At the r2SCAN+rVV10 level, W(110) on In2O3(110) (bixbyite structure) (remark: the interface didn't stay intact; this method failed a lab check: a work of adhesion's change between two substrates) shows a work of separation of 2.49 J/m², a work of adhesion (at most twice the metal's surface energy) of 2.49 J/m² and a contact angle of 111 degrees.

At the r²SCAN level, Ti3C2S [P63/mmc, hexagonal] shows a plasma frequency of 2.53 eV, a rms Fermi velocity of 3.68 ×10⁵ m/s, a resistivity times mean free path of 31.5 ×10⁻¹⁶ Ω m², a lowest plasma frequency of 2.35 eV, a highest plasma frequency of 2.62 eV and a resistivity times mean free path along best axis of 28.7 ×10⁻¹⁶ Ω m².

According to PET-OMAD-S (machine-learned potential), BaS2 (barium disulfide) [C2/c, monoclinic] has a formation energy of -1.47 eV/atom.

At the r2SCAN+rVV10 level, KBrCl3 [P1, triclinic] shows a hole mass (at 3° from a) of 1.6 m_e, a hole mass (at 7° from b) of 14 m_e and a hole mass (normal to the ab plane) of 33 m_e.

According to HSE12s, B20 nickel monosilicide [P213, cubic] has a volume of 11.0 Å³/atom. In the lab, NiSi (Pnma) shows a volume of 12.09 Å³/atom (diffraction).

According to r²SCAN, MnZn2 [I41/amd] has a plasma frequency of 4.41 eV, a rms Fermi velocity of 4.26 ×10⁵ m/s, a resistivity times mean free path of 11.9 ×10⁻¹⁶ Ω m², a lowest plasma frequency of 3.00 eV, a highest plasma frequency of 4.97 eV and a resistivity times mean free path along best axis of 9.54 ×10⁻¹⁶ Ω m².

According to r2SCAN+rVV10, P63/mmc Zr(0001) on Fm-3m CaS(100) (remark: this method failed a lab check: work of separation) has a work of separation of 1.17 J/m².

According to HSE, LiHf2N3 (lithium hafnium nitride) [Cmcm, orthorhombic] has a calculated least direct gap of 1.54 eV and a calculated band gap with spin-orbit coupling of 1.52 eV.

At the r2SCAN+U+rVV10 level, CdVI4 (cadmium vanadium iodide) [C2/m, monoclinic] shows an energy above hull of 2 meV/atom, a density of 5.41 g/cm³ and a formation energy with spin-orbit coupling of -0.723 eV/atom.

According to r²SCAN, intermetallic La8PdZn2 [C2/m, monoclinic] has a mean Bader charge (La) of 0.65 e, a mean Bader charge (Pd) of -1.98 e and a mean Bader charge (Zn) of -1.59 e.

According to r²SCAN, Ho6OsO12 [R-3] has a volume of 13.2 Å³/atom.

At the r2SCAN+rVV10 level, tin telluride (111) with a Ti2AlC (0001) overlayer (remark: this method failed a lab check: work of separation) shows a work of separation of 2.74 J/m².

At the r²SCAN level, CsKGe2H6 [Pm] (on the lattice of RbKGe2H6) shows an elastic Debye temperature of 202.8 K.

According to r²SCAN, CaRu2Ga2C (calcium ruthenium gallium carbide) [P4/mmm, tetragonal] has a permittivity at 633 nm (ε1) of -0.97 and a permittivity at 633 nm (ε2) of 19.

At the r2SCAN+U level, LiNp4O12 [P-1] shows a volume of 15.4 Å³/atom.

According to r2SCAN+rVV10, GdLuSb2 (gadolinium lutetium antimonide) [R-3m, rhombohedral] has a magnetic moment of 0.00 μB/atom.